Mn₃TiO₈ [P6₃mc, no. 186] by r²SCAN+U → saturation magnetization 0.84 T
K₂SnAs₂S₆ [P3̄, no. 147], n-type conduction by HSE06 + SOC → Seebeck coefficient α for a doping density of 1e+18/cm³ at room temperature -402 uV/K, Seebeck coefficient α for a doping density of 1e+19/cm³ at room temperature -212 uV/K, Seebeck coefficient α for a doping density of 1e+20/cm³ at room temperature -70 uV/K
TaNbPt2Pd8 [C2/m] by PET-OMat-S (machine-learned potential) → heat of formation -0.44 eV/atom
PdNb2S4Se2 [C2/m] by HSE06+D3(BJ) → calculated band-gap energy 0.00 eV
RbLiCoO3 [Cmcm] by r²SCAN+U → electron effective mass m* 1.50 m₀
Rb₂FeSe₂ [Ibam, no. 72] by r²SCAN+rVV10 shifted to the HSE06 gap → refractive index in the long-wavelength limit 2.06, optical dielectric constant 4.26, refractive index at 589 nm 2.23, Δn(λ → ∞) 0.341, birefringence value (Δn) at λ = 589 nm 0.602, direct optical absorption onset E_onset at 1 μm⁻¹ 2.89 eV
ordered Ta₀.₂₅Nb₀.₇₅Mo [Pmmm, no. 47] by DFT-HSE06 → heat of formation -0.16 eV/atom
RbLaNb2O7 [P4/mmm] by DFT-r2SCAN → calculated minimum direct energy gap 2.32 eV
AgBi₂F₈ [C2/m, no. 12] by r²SCAN and HSE06 → frequency of the highest polar LO mode 449 1/cm
α-FeSi₂/3C-SiC(110) by DFT-r2SCAN → interface energy 2.62 J m⁻²
Ca₃SnH₂ [Cmcm, no. 63] by DFT-r2SCAN → optical dielectric constant 11.4, vibrational part of the static dielectric constant 11.6, optical index n 3.37, birefringence 0.253, reflectance in the transparent region below the gap 0.295, electronic polarisability 24.4 Å³ per formula unit
C₂₁H₃₆O₈ [P1, no. 1] by r²SCAN+rVV10 → ⟨V_Bader⟩(C) 7.6 Å^3, ⟨V_Bader⟩(H) 6.0 Å^3, ⟨V_Bader⟩(O) 16.3 Å^3
C₂₈H₂₈MnN₆O₁₂ [P1̄, no. 2] by r²SCAN+rVV10 → average partial charge on nitrogen by Bader partitioning -1.37 e, average partial charge on hydrogen by Bader partitioning 0.32 e, average partial charge on manganese by Bader partitioning 1.56 e, average partial charge on carbon by Bader partitioning 0.46 e, average partial charge on oxygen by Bader partitioning -1.27 e
LiSi2N3 [Cmc21], Al on Si's site by r²SCAN with HSE06 band edges (remark: further charges may be stable) → emission FWHM at room temperature for electron capture in charge state 0 0.69 eV
BaMg₂IrZn [P4/mmm, no. 123] by DFT-r2SCAN → ρλ along the worst axis 18.6 ×10⁻¹⁶ Ω m²
C14H26AuF6N10Ni2O4P [P-1] by r²SCAN+rVV10 → compression modulus 17 GPa
LaSeCl [Pnma] by r²SCAN+rVV10 → average partial charge on lanthanum by Bader partitioning 1.96 e, average partial charge on selenium by Bader partitioning -1.20 e, average partial charge on chlorine by Bader partitioning -0.76 e
ZrTe (zirconium monotelluride) [P6̄m2, no. 187] by DFT-r2SCAN → mass per unit volume 7.49 g/cm3, energy above the convex hull of competing phases -26 meV/atom, energy of cohesion 5.02 eV/atom, DOS(E_F) 0.12 per eV per atom
BaPd₅Bi₂ [Immm, no. 71] by DFT-r2SCAN → ρλ along the worst axis 30.9 ×10⁻¹⁶ Ω m²
BaCuFeF7 [Cc] by DFT-HSE06 → calculated minimum direct energy gap 3.91 eV
Li₃Ga(BO₃)₂ [P1̄, no. 2] by DFT-r2SCAN → heat of formation -2.43 eV/atom
La₂IrAl₃ [P6₃/mmc, no. 194] by DFT-r2SCAN → local magnetic moment on La 0.05 μB
BaSe₃ (barium triselenide) [P4̄2₁m, no. 113] by r²SCAN+rVV10 → calculated band-gap energy 1.32 eV; vs lab value: band gap 1.6 eV (powder, optical absorption edge)
SrPrCuSe₃ [Pnma, no. 62] by DFT-HSE06 (remark: 4f levels left out) → calculated band-gap energy 1.79 eV